First-principles data

Within DFT (PBEsol), Ta7Mo (R-3m) is found to have a lowest optical phonon frequency at Γ (imaginary shown as negative) of 77.86 cm-1.

Within DFT (r2SCAN), Ag2GaAl4 (R-3m, No. 166) is found to have an elastic stiffness C11 of 121 GPa, an elastic stiffness C12 of 61.4 GPa, an elastic stiffness C13 of 87.9 GPa, an elastic stiffness C33 of 138 GPa, an elastic stiffness C44 of 47.4 GPa and an elastic stiffness C14 of -13.2 GPa.

Eu6RuO12 (R-3, No. 148) was studied in DFT (r2SCAN), where its saturation magnetisation μ_0M_s equals 1.66 T and its Fermi-level spin polarization equals 100 %.

Within r²SCAN+rVV10, Cs2UO2(NO3)4 (P21/c) is found to have a formation energy of -1.29 eV/atom.

CrSnAsO6 (P4_2nm, No. 102) (at a temperature of 600 K) was studied in r²SCAN+U, where its lattice component of thermal conductivity (κl) equals 12 W/mK, its κL (isotopically pure) equals 12 W/mK, its lattice thermal conductivity at a grain size of 100 nm equals 7.8 W/mK, its lattice contribution to the thermal diffusivity equals 3.3 mm²/s, its CV equals 3.62 MJ/(m³ K) and its heat-capacity-weighted anharmonic phonon linewidth as a percentage of frequency equals 1.8.

Within r²SCAN+rVV10 shifted to the HSE06 gap, C10H8Cl4N2Zn (P-1, No. 2) is found to have a refractive index in the long-wavelength limit of 1.77, an ε_inf of 3.15, a n at 589 nm of 1.81, a Δn (long-wavelength limit) of 0.274, a birefringence at 589 nm of 0.303 and an Abbe number of 26.

Within r²SCAN+rVV10, WSeS (C2/m) is found to have a formation energy of -0.76 eV/atom.

BaSr2MgSi2O8 (P-3m1, No. 164) was studied in hybrid DFT (HSE06), where its calculated VBM–CBM gap equals 6.66 eV.

Within DFT (r2SCAN), TiW2Ni (P4/mmm) is found to have an atomic volume of 14.6 Å3/atom.

Within DFT (r2SCAN), ClF6 (Im-3m) is found to have a density of 2.49 g/cm³, a decomposition energy (negative if stable) of 40 meV atom⁻¹, a cohesion energy of 1.48 eV/atom and an electronic density of states at the Fermi level N(EF) of 0.43 per eV per atom.

Experimentally, unstrained BAs (zinc blende, F-43m) has a highest zone-centre phonon of 697.7 cm⁻¹ (single crystal, Raman spectroscopy). wurtzite boron monoarsenide (-0.5% isotropic strain within the (10-10) plane) was studied in DFT (r2SCAN) (remark: without LO-TO splitting), where its highest-frequency Γ mode without LO–TO splitting equals 720 cm-1.

Y6P2Te3S (C2/m) was studied in r²SCAN+rVV10, where its elastic stiffness C44 equals 81.3 GPa, its elastic stiffness C55 equals 45.7 GPa, its elastic stiffness C66 equals 37.1 GPa, its elastic stiffness C15 equals 19.3 GPa, its elastic stiffness C25 equals -12.4 GPa and its elastic stiffness C35 equals -10.0 GPa.